r2SCAN+rVV10 gives Zn$_{2}$GeSiAs$_{4}$ (space group I-4, #82) a magnetization M of 0.0 μB per atom. r2SCAN meta-GGA gives inverse Heusler Fe$_{2}$RhGe a magnetization M of 1.4 μB per atom. r2SCAN+rVV10 gives monoclinic As$_{2}$Se$_{3}$ a magnetization M of 0.0 μB per atom. r2SCAN+rVV10 gives Tl2LaNpS4 (space group P2/m) a magnetization M of 0.0 μB per atom. r2SCAN meta-GGA gives Pd$_{3}$Au$_{2}$ (space group P2$_{1}$/m, #11) a magnetization M of 0.1 μB per atom. r2SCAN meta-GGA predicts that UBN (space group Cmcm, #63) has a magnetization M of 0.0 μB per atom. r2SCAN meta-GGA gives Sr5O(AsO4)3 (space group P63/m) a magnetization M of 0.0 μB per atom. r2SCAN meta-GGA gives Co4Ga (space group I4/m) a magnetization M of 1.3 μB per atom. r2SCAN meta-GGA predicts that V$_{4}$Mn$_{3}$Ru (space group Pmmm, #47) has a magnetization M of 0.1 μB per atom. r2SCAN meta-GGA predicts that La$_{2}$AlSn (space group P2$_{1}$/m, #11) has a magnetization M of 0.3 μB per atom. r2SCAN meta-GGA gives MnAl$_{2}$Ge (space group Cmcm, #63) a magnetization M of 0.0 μB per atom. HSE06 hybrid DFT gives Mg$_{2}$ZnO$_{3}$ (space group Cmc2$_{1}$, #36) a magnetization M of 0.0 μB per atom. r2SCAN+U predicts that Cu$_{3}$NiO$_{5}$ (space group C2/c, #15) has a magnetization M of 0.1 μB per atom. r2SCAN+rVV10 predicts that Y$_{2}$MgO$_{2}$Se$_{2}$ (space group R-3m, #166) has a magnetization M of 0.0 μB per atom. r2SCAN meta-GGA predicts that Ca$_{2}$Cu$_{2}$Te$_{3}$ (space group R-3m, #166) has a magnetization M of 0.0 μB per atom. r2SCAN+U gives LiNi$_{2}$AtO$_{6}$ (space group R3, #146) a magnetization M of 0.0 μB per atom. WC gives AmI$_{2}$ (space group P2$_{1}$/c, #14) a magnetization M of 2.3 μB per atom. r2SCAN meta-GGA predicts that K$_{2}$Mg$_{3}$AcF$_{12}$ (space group R-3m, #166) has a magnetization M of 0.1 μB per atom. r2SCAN meta-GGA gives Ga$_{5}$RuO$_{4}$ (space group P-1, #2) a magnetization M of 0.0 μB per atom. r2SCAN meta-GGA gives K$_{4}$MnNp$_{3}$O$_{12}$ (space group Im-3m, #229) a magnetization M of 0.0 μB per atom. GGA-PBEsol predicts that Fe$_{3}$Al$_{2}$Si (space group P-3m1, #164) (+2% biaxial strain in the (0001) plane, other dimensions held) has a magnetization M of 0.2 μB per atom. r2SCAN+U gives Zn$_{2}$CoO$_{4}$ (space group P4$_{1}$22, #91) a magnetization M of 0.0 μB per atom. MVS predicts that NbMoPt$_{6}$ (space group P4/mmm, #123) has a magnetization M of 0.4 μB per atom. r2SCAN meta-GGA predicts that GdNi$_{2}$B$_{2}$C (space group I4/mmm, #139) has a magnetization M of 1.2 μB per atom. When it is measured, the saturation moment per atom is 1.2 μB (single crystal, in a saturating field, 1.5 K, extraction magnetometry). r2SCAN meta-GGA predicts that ScMo$_{2}$In$_{2}$C$_{2}$ (space group P6$_{3}$/mmc, #194) has a magnetization M of 0.0 μB per atom. r2SCAN meta-GGA predicts that Rh3Sn2Si (space group P1) has a magnetization M of 0.0 μB per atom. r2SCAN meta-GGA gives IrCu$_{2}$Ag (space group Fm-3m, #225) a magnetization M of 0.0 μB per atom. r2SCAN meta-GGA gives BaCdO$_{2}$ (space group P3$_{1}$21, #152) a magnetization M of 0.0 μB per atom. HSE06 hybrid DFT gives Ag2HgGeSe2S2 (space group Pmn21) a magnetization M of 0.0 μB per atom. rev-vdW-DF2 predicts that KYbSiS4 (space group P21) has a magnetization M of 0.1 μB per atom. r2SCAN+U gives LiMnP$_{3}$O$_{9}$ (space group P2$_{1}$2$_{1}$2$_{1}$, #19) a magnetization M of 0.0 μB per atom. r2SCAN meta-GGA gives Ba$_{3}$SrHf$_{2}$Re$_{2}$O$_{12}$ (space group Pn-3m, #224) a magnetization M of 0.0 μB per atom.